Calculated properties

When monoclinic La₄FeAg [C2/c, monoclinic] is calculated with DFT-r2SCAN, the volume per atom is 30.2 Å³/atom.

We ran r²SCAN+rVV10 on tetragonal LiGaPo₂ [I4̄2d, tetragonal] and found that its volume per atom is 32.4 Å³/atom.

We ran DFT-PBEsol on monoclinic magnesium pyroarsenate [C2/m, monoclinic] (under an applied pressure of 15 GPa) and found that its volume per atom is 10.6 Å³/atom. When Mg2As2O7 (C2/m) at ambient pressure is measured, the volume is 11.77 Å³/atom (diffraction).

When tetragonal Hf₂RuPb [P4/nmm, tetragonal] is calculated with DFT-r2SCAN, the volume per atom is 21.6 Å³/atom.

When Y3Ni2Si4 [C2/m] is calculated with DFT-r2SCAN, the volume per atom is 18.4 Å³/atom.

When rhombohedral CdIn₄As₄S [R3m, rhombohedral] is calculated with r²SCAN+rVV10, the volume per atom is 27.6 Å³/atom.

When tetragonal Hf₂Pd₂GaBi [P4̄m2, tetragonal] is calculated with BLYP, the volume per atom is 22.2 Å³/atom.

When cubic sodium thioantimonate [I4̄3m, cubic] is calculated with r²SCAN-L, the volume per atom is 22.8 Å³/atom. When Na3SbS4 (P-421c) is measured, the volume is 23.39 Å³/atom (diffraction).

We ran r²SCAN+rVV10 on orthorhombic Sr₃P [Pnma, orthorhombic] and found that its volume per atom is 38.5 Å³/atom.

When tetragonal Cs₂HfBr₅I [I4mm, tetragonal] is calculated with DFT-r2SCAN, the volume per atom is 38.4 Å³/atom.

We ran DFT-r2SCAN on monoclinic HfSn₇B₄N₄ [Cm, monoclinic] and found that its volume per atom is 17.2 Å³/atom.

We ran BEEF-vdW on tetragonal Ta₂V₂Si₄SbP₃ [I4mm, tetragonal] and found that its volume per atom is 15.1 Å³/atom.